Simulation summary

Task: estimate the HSE06 result for AgBiS2 (R-3m).
Answer: computed VBM–CBM gap 1.1 eV
As measured, AgBiS2 (alloy, Fm-3m) has a band gap of 0.79 eV (photothermal deflection spectroscopy).

Q: What does PBEsol give for NiLaO3 (Imma)?
A: The computed VBM–CBM gap is 0.0 eV.
When NiLaO3 (R-3c) is measured, the band gap is 0 eV (a metal, no gap).

Q: What does HSE06 give for ordered NbMoSe2.5Te1.5 (P3m1)?
A: The computed VBM–CBM gap is 0.0 eV.

Task: estimate the r²SCAN+rVV10 result for Hg2CdSn2S5 (R3m).
Answer: computed VBM–CBM gap 0.0 eV

Task: estimate the HSE06 result for TbAg(C2O4)(SO4)·H2O (C2/m) (remark: 4f levels left out).
Answer: computed VBM–CBM gap 4.6 eV

Q: What does HSE06 give for ZrSrNa2Cl8 (P2/m)?
A: The computed VBM–CBM gap is 3.9 eV.

Q: What does r²SCAN give for Mn4As2HBr (P-4m2)?
A: The computed VBM–CBM gap is 0.4 eV.

Task: estimate the r²SCAN+U+rVV10 result for Ni(NO3)2 (nickel nitrate) (P-1).
Answer: computed VBM–CBM gap 3.0 eV

Task: estimate the DD-r²SCANH with spin-orbit coupling result for CdGa4As2Se4 (C222).
Answer: computed VBM–CBM gap 1.7 eV

Task: estimate the HSE06+D3 result for Cd3(SO4)F4 (P-3).
Answer: computed VBM–CBM gap 4.4 eV

Task: estimate the HSE06 result for C6H3Br3O2 (P212121).
Answer: computed VBM–CBM gap 4.2 eV

Task: estimate the MS-B86bl result for Nb17O47 (P2/m) (fixed W17O47 cell).
Answer: computed VBM–CBM gap 0.0 eV

Task: estimate the HSE06 result for Ti5Ba4KO14F (P4/mmm).
Answer: computed VBM–CBM gap 2.6 eV

Q: What does HISS give for ordered Ca2AuSb0.5P0.5 (P2/m) (remark: doubtful: the gap is so narrow that the bands may be crossed or inverted)?
A: The computed VBM–CBM gap is 0.1 eV.

Q: What does HSE06 give for K4PdO4 (I4/m)?
A: The computed VBM–CBM gap is 0.0 eV.

Q: What does HSE06 give for PtNi2Te6 (C2/m)?
A: The computed VBM–CBM gap is 0.0 eV.

Task: estimate the r²SCAN+rVV10 result for Na4P2Se6 (P1).
Answer: computed VBM–CBM gap 2.3 eV

Task: estimate the HSE06 result for CsCrTe2 (R3m) (at 0.5 GPa).
Answer: computed VBM–CBM gap 1.0 eV

Task: estimate the OFR2 result for MoO2I2 (C2/c).
Answer: computed VBM–CBM gap 0.0 eV

Task: estimate the HSE06 result for Na3Ce2ThSe6 (C2/m).
Answer: computed VBM–CBM gap 0.0 eV

Task: estimate the HSE06 result for SiP (silicon phosphide) (C2/m).
Answer: computed VBM–CBM gap 0.9 eV
Experiment gives SiP (Cmc21) a band gap of 1.71 eV.

Q: What does HSE06 give for NpCrSrO6 (P-31c)?
A: The computed VBM–CBM gap is 2.3 eV.

Task: estimate the r²SCAN result for InNbO3 (Fd-3m).
Answer: computed VBM–CBM gap 0.0 eV

Task: estimate the evGW0@r²SCAN result for MgCs2Br4 (I4/mmm).
Answer: computed VBM–CBM gap 6.6 eV

Task: estimate the r²SCAN result for SnZnCu2Se3S (Cm) (remark: doubtful: the gap is so narrow that the bands may be crossed or inverted).
Answer: computed VBM–CBM gap 0.0 eV
Experiment gives Cu2ZnSn(S0.25Se0.75)4 (alloy, kesterite, I-4) an optical gap of 1.1 eV (film, solar cell absorber, S/(S+Se) ratio by EDS, external quantum efficiency).

Q: What does HSE12 give for the (10-10) surface of Rb3HCl2 (P-3m1) (11.7 Å film)?
A: The computed VBM–CBM gap is 3.6 eV.

Task: estimate the PBEsol result for a (100) slab of IrSr2O3 (~7 Å thick, indexed on the ordered crystal's axes, outermost Ir replaced by Rh).
Answer: computed VBM–CBM gap 0.0 eV

Q: What does HSE06 give for Cd3PbSeTe3 (Pmm2) (+1% isotropic strain within the (001) plane)?
A: The computed VBM–CBM gap is 1.7 eV.

Task: estimate the HSE06 result for Be2SbN3 (Cmc21).
Answer: computed VBM–CBM gap 3.2 eV

Q: What does DD-PBE0 give for SrO3 (Aea2) (at 15 GPa)?
A: The computed VBM–CBM gap is 6.4 eV.

Q: What does HSE06 give for Au2SrGeO4 (I222) (-3% axial strain along [010] at fixed cross-section)?
A: The computed VBM–CBM gap is 1.3 eV.

Q: What does HSE06 give for Ag2TmHoTe4 (Cmm2) (remark: 4f levels left out)?
A: The computed VBM–CBM gap is 1.4 eV.